Calculated properties

We ran DFT-PBEsol on ordered Ga0.5Al0.5N (No. 59) (+1.5% shear strain between [010] and [001]) and found that its min. optical phonon freq. at Γ (imag. as negative) is 151.6 cm^-1, its lattice thermal conductivity at 300 K, averaged over x, y and z is 16.12 W m-1 K-1 and its direction-averaged lattice contribution to the thermal conductivity at 300 K with every element isotopically pure is 16.21 W m-1 K-1. We ran DFT-HSE06 on hafnium tantalum nickel silicide (HfTaNi4Si4) (No. 65) (at 15 GPa) and found that its min. optical phonon freq. at Γ (imag. as negative) is 112.0 cm^-1. When α-cristobalite SiO2 (P41212) (+1% uniaxial strain along [001]) is calculated with DFT-PBEsol, the min. optical phonon freq. at Γ (imag. as negative) is 29.87 cm^-1. We ran SevenNet-l3i5 (machine-learned potential) on ZnNbF6 (P312) (at 10 GPa) and found that its min. optical phonon freq. at Γ (imag. as negative) is 81.11 cm^-1. We ran DFT (LDA) on 1T-SnSe2 (+1.12% shear strain between [11-20] and [0001]) and found that its min. optical phonon freq. at Γ (imag. as negative) is 126.6 cm^-1. We ran DFT-HSE06 on Hg2GeTe4 (I-4) (+1.12% shear strain between [001] and [100]) and found that its min. optical phonon freq. at Γ (imag. as negative) is 34.85 cm^-1. We ran DFT (LDA) on Pb4Si3C (No. 156) and found that its min. optical phonon freq. at Γ (imag. as negative) is 31.36 cm^-1. When Cu2In (Cmcm) (+0.5% biaxial strain in the (001) plane) is calculated with DFT-HSE06, the min. optical phonon freq. at Γ (imag. as negative) is 72.09 cm^-1. When CrFeIr2 intermetallic (No. 119) is calculated with DFT-r2SCAN, the min. optical phonon freq. at Γ (imag. as negative) is 122.8 cm^-1. We ran MACE-MPA-0 (machine-learned potential) on CrIr3 intermetallic (No. 221) (+1% uniaxial strain along [111]) and found that its min. optical phonon freq. at Γ (imag. as negative) is 112.2 cm^-1. When MgNb2O6 (Pbcn) is calculated with DFT-r2SCAN, the min. optical phonon freq. at Γ (imag. as negative) is 75.20 cm^-1, the orientationally averaged electronic relative permittivity ε_r,∞ is 4.557 and the long-wavelength index of refraction (isotropic average) is 2.135. When lutetium copper germanide (LuCuGe) (No. 186) is calculated with DFT-HSE06, the min. optical phonon freq. at Γ (imag. as negative) is 97.77 cm^-1. We ran DFT-PBEsol on ScIn3S6 (R3) and found that its min. optical phonon freq. at Γ (imag. as negative) is 68.85 cm^-1, its orientationally averaged electronic relative permittivity ε_r,∞ is 9.197, its long-wavelength index of refraction (isotropic average) is 3.033 and its birefringence n_∥ − n_⊥ relative to the optic axis is -0.031. When lithium yttrium chloride (LiYCl4) (No. 12) is calculated with rVV10, the min. optical phonon freq. at Γ (imag. as negative) is 67.03 cm^-1. When InBr2I (No. 2) (at 2 GPa) is calculated with rVV10 (remark: doubtful: it relaxed to a cell whose proportions differ from the given one's by over 8%), the min. optical phonon freq. at Γ (imag. as negative) is 38.00 cm^-1. We ran MACE-MPA-0 (machine-learned potential) on Sc2IrCu intermetallic (No. 225) and found that its min. optical phonon freq. at Γ (imag. as negative) is 80.77 cm^-1. When CaLaCu intermetallic (No. 63) is calculated with DFT-HSE06, the min. optical phonon freq. at Γ (imag. as negative) is 46.79 cm^-1. When LaHfNbO6 (P-31c) (+1% biaxial strain in the (0001) plane, other dimensions held) is calculated with r²SCAN+D3(BJ)-ATM, the min. optical phonon freq. at Γ (imag. as negative) is 66.11 cm^-1, the orientationally averaged electronic relative permittivity ε_r,∞ is 4.314, the long-wavelength index of refraction (isotropic average) is 2.077 and the birefringence n_∥ − n_⊥ relative to the optic axis is -0.193. We ran CAM-B3LYP+SOC on lanthanum bismuth gallium oxide (LaBiGa2O6) (No. 146) and found that its min. optical phonon freq. at Γ (imag. as negative) is 75.01 cm^-1. We ran PET-MAD-S 1.6 (machine-learned potential) on HfPt2Au intermetallic (No. 139) (-1% biaxial strain in the (001) plane) and found that its min. optical phonon freq. at Γ (imag. as negative) is 105.2 cm^-1. When ordered Ta1.5Nb0.5W (No. 123) is calculated with DFT-HSE06, the min. optical phonon freq. at Γ (imag. as negative) is 53.73 cm^-1. When AsGaCl6 (No. 148) is calculated with SevenNet-0 (machine-learned potential), the min. optical phonon freq. at Γ (imag. as negative) is -173.5 cm^-1. When beryllium cadmium mercury selenide (BeCdHgSe3) (No. 156) is calculated with DFT-r2SCAN, the min. optical phonon freq. at Γ (imag. as negative) is 22.84 cm^-1. Measurements on unstrained AlSb (F-43m) find an electronic permittivity of 10.24. Measurements on unstrained AlSb (zincblende, F-43m) find a refractive index of 3.4 (at 785 nm). When aluminum antimonide (AlSb) (No. 216) (-1.5% biaxial strain in the (110) plane) is calculated with DFT-r2SCAN, the min. optical phonon freq. at Γ (imag. as negative) is 318.9 cm^-1, the orientationally averaged electronic relative permittivity ε_r,∞ is 10.11 and the long-wavelength index of refraction (isotropic average) is 3.179.